Task: estimate the PET-MAD-S 1.6 (machine-learned potential) result for hexagonal tantalum niobium silicide TaNbSi2 [P-6m2, No. 187] (remark: doubtful: the cell is unstable against strain in DFT).
Answer: shear modulus (Hill average) 41.53 GPa, Young's modulus (Hill average) 111.2 GPa, elastic constant C11 200.2 GPa, elastic constant C12 108.3 GPa, elastic constant C13 7.63 GPa and elastic constant C33 398.9 GPa

Task: estimate the a Pourbaix diagram (r²SCAN, with tabulated energies of ions and oxides) result for trigonal rubidium bismuth cadmium selenide RbBiCd2Se4 [P-3m1, No. 164].
Answer: largest share of its atoms other than O and H that dissolve or leave as gas at pH 7 from −0.7 to 0.7 V 81 %, volume of the solids with oxygen that it turns into where it is least stable at pH 7 from −0.7 to 0.7 V, over its own 0.3 and largest driving force to decompose in water at pH 7 from −0.7 to 0.7 V 0.52 eV per atom

Q: What does HSE give for monoclinic Sr4Zr3(CN2)10 [Pc, No. 7]?
A: The calculated least direct gap is 3.40 eV.

Q: What does r²SCAN give for Li2ReRuP2 [P-4m2]?
A: The volume is 15 Å³/atom.

Task: estimate the r²SCAN result for Sr2BiSbO6 [P21/c].
Answer: electron effective mass 0.47 m_e

Task: estimate the time-dependent LDA result for tetragonal neptunium hafnium carbide NpHf4C5 [I4/mmm, No. 139].
Answer: main peak of electron energy loss by TDDFT 22.1 eV

Task: estimate the r²SCAN+rVV10 result for Cs2PbBr4Cl2 [I4/mmm].
Answer: magnetic moment 0.0 μB/atom

Q: What does r²SCAN+U give for monoclinic cobalt iron oxide CoFe3O6 [Cm, No. 8]?
A: The largest atomic moment is 3.90 μB and the lead of parallel spins over the best other order is -270.6 meV per magnetic atom.